With r²SCAN, we obtain for CaNi5Al7 (Imm2) a G of 80.9 GPa, an E of 201 GPa, a transverse contraction ratio of 0.24, a ρ of 4.82 g cm⁻³, a bulk modulus (K) of 131 GPa and a universal elastic anisotropy index of 0.25.

With r²SCAN, we obtain for MgTi$_{5}$Mn$_{4}$ (No. 123) a ħω_p of 2.89 eV, a Fermi velocity v$_{F}$ (rms) of 2.88 ×10⁵ m/s, a λ × ρ$_{0}$ of 19.1 ×10⁻¹⁶ Ω m², a ħω_p,min of 1.92 eV, a Drude plasma energy (maximum over directions) of 3.27 eV and a ρλ product along the best axis of 14.9 ×10⁻¹⁶ Ω m².

Calculations on BaAgScSe$_{2}$S(011) (No. 63) (top layer Ag, then SeS, from the bulk band edges) with HSE06 yield a surface ionization potential (IP) of 5.35 eV.

With r2SCAN+U and HSE06, we obtain for CrGeSbO$_{6}$ (No. 102) (remark: signs depend on the cell's orientation) a piezo constant e15 of -0.03 C/m2, a piezo constant e31 of 0.00 C/m2 and a piezo constant e33 of -0.01 C/m2.

With RPBE, we obtain for B33 HfPt a formation enthalpy of -1.11 eV atom⁻¹. Experimentally, it has a formation enthalpy of -226 kJ/mol (experimental value quoted from Gachon et al.).

Calculations on K$_{2}$PtS$_{2}$ (No. 71) (under biaxial strain of +3% in the (010) plane, other dimensions fixed) with r²SCAN yield an average nearest-neighbour interatomic distance of 2.773 Å, a shortest K nearest-neighbour distance of 3.333 Å and a longest K bond length in the first coordination shell of 4.159 Å.

With r2SCAN+rVV10 with HSE06 band edges, we obtain for Sn on Bi's site in Bi2TeS2 (R3m) (site 3a at 0 0 0.21) a ZPL position for hole capture by a center of charge -1 of 0.64 eV, a relaxation energy E$_{rel}$ (hole capture, initial charge -1) of 0.33 eV, an avg. phonon energy (h⁺ capture at q = -1) of 21 meV, a Huang–Rhys factor S (lower bound, hole capture, q = -1) of 15.8 and a classical activation energy for non-radiative capture of a hole by the defect with charge -1 of 0.07 eV.

Calculations on MoAl (No. 227) with PBEsol+DMFT yield a largest long-lived d-shell local moment in the paramagnetic state of 0.000 μB, a maximum equal-time d-shell moment of 1.725 μB and a quasiparticle mass enhancement factor m*/m$_{b}$ of 1.089.

With r2SCAN+rVV10, we obtain for Ba$_{3}$Au$_{3}$As$_{2}$ (No. 63) a Ba-5d N(E$_{F}$) per eV per Ba atom of 0.27, an Au-5d N(E$_{F}$) per eV per Au atom of 0.044, an As-4s N(E$_{F}$) per eV per As atom of 0.013 and an As-4p N(E$_{F}$) per eV per As atom of 0.30.

Calculations on Hg$_{3}$CdS$_{4}$ (No. 121) with r2SCAN+rVV10 yield a vibrational free energy at 50 K of 26 meV/atom, a vibrational free energy at 100 K of 18 meV/atom, a vibrational free energy at 200 K of -11 meV/atom, a vibrational free energy at 298 K of -50 meV/atom, a vibrational free energy at 600 K of -214 meV/atom and a vibrational free energy at 1000 K of -490 meV/atom.

With r²SCAN, we obtain for Na$_{2}$TiSe$_{3}$ (No. 12) an electron effective mass for density of states calculations of 7.1 mₑ, a N$_{c}$ at 300 K of 4.8e+20 cm^-3, an energy separation to the next conduction band of 0.02 eV, a hole mass of 0.56 mₑ, a m*$_{DOS}$,h of 0.87 mₑ and an effective density of states for holes at T = 300 K of 2e+19 cm^-3.

With PBEsol, we obtain for ScPdIn (No. 63) a lowest zone-center optical phonon frequency (negative if imaginary) of -37.41 cm^-1.

With r2SCAN+U, we obtain for KCrAs2O7 (P-1) an E above hull of 0.0 meV/atom and a ρ of 3.82 g cm⁻³.

Calculations on Ti2TaNbCo12 (P4/mmm) (+1.6% uniaxial strain along [100]) with MS1 yield a DOS within ~0.4 eV of E$_{F}$ of 0.645 states/eV per atom.

With DD-r2SCANH, we obtain for Cs2K2ZnAs2 (R-3m) (on the lattice of Cs2K2ZnSb2) a calculated lowest direct bandgap of 1.719 eV.

Calculations on the (110) surface of V5Ge (Cmmm) (ending in half a plane of Ge over V) with r²SCAN yield a γ$_{surf}$ of 2.54 J/m^2.

Calculations on Ca$_{3}$Ag$_{2}$Sn (No. 123) with r²SCAN yield an EFG V$_{zz}$ (Ag) of 3.24 ×10²¹ V/m², an asymmetry parameter of the electric field gradient at Ag of 0.00, an EFG V$_{zz}$ (Sn) of -16.2 ×10²¹ V/m² and an asymmetry parameter of the electric field gradient at Sn of 0.00.

Calculations on Cu$_{2}$MnO$_{5}$ (No. 2) with r2SCAN+U yield an elastic constant C$_{24}$ of -32.1 GPa, an elastic constant C$_{25}$ of 20.1 GPa, an elastic constant C$_{26}$ of 24.0 GPa, an elastic constant C$_{34}$ of -27.6 GPa, an elastic constant C$_{35}$ of 49.2 GPa and an elastic constant C$_{36}$ of -8.1 GPa.

With r2SCAN+rVV10, we obtain for Pt(NO3)2 (P21/c) an E above hull of 80 meV/atom, a cohesion energy of 3.94 eV atom⁻¹, a ρ of 4.95 g cm⁻³ and a spin-orbit-corrected formation energy per atom of -0.294 eV atom⁻¹.

Calculations on PtSnS4 (P2/m) (at 600 K) with r2SCAN+rVV10 yield a third-order force as a percentage of the second-order force for classical thermal displacements of 19, a four-phonon percentage of the total scattering rate of heat-carrying phonons of 8 and a 100 × κ$_{C}$/(κ$_{P}$ + κ$_{C}$) of 1.

With r2SCAN+rVV10, we obtain for Mg$_{2}$Ga$_{2}$Te$_{5}$ (No. 164) (temp. 300 K) a heat-carrier mean free path (median) of 21 nm, a median group velocity v$_{g}$ of the heat carriers of 1.7 km s⁻¹ and a median lifetime of heat-carrying phonons of 13 ps.

With LDA, we obtain for YScV$_{2}$O$_{8}$ (No. 82) a bulk modulus K of 177 GPa.

With WC, we obtain for TlAgS (No. 129) a calculated band gap of 0.50 eV.

Calculations on In$_{4}$GaAlP$_{6}$ (No. 156) with optB88-vdW yield a formation enthalpy of -0.31 eV atom⁻¹.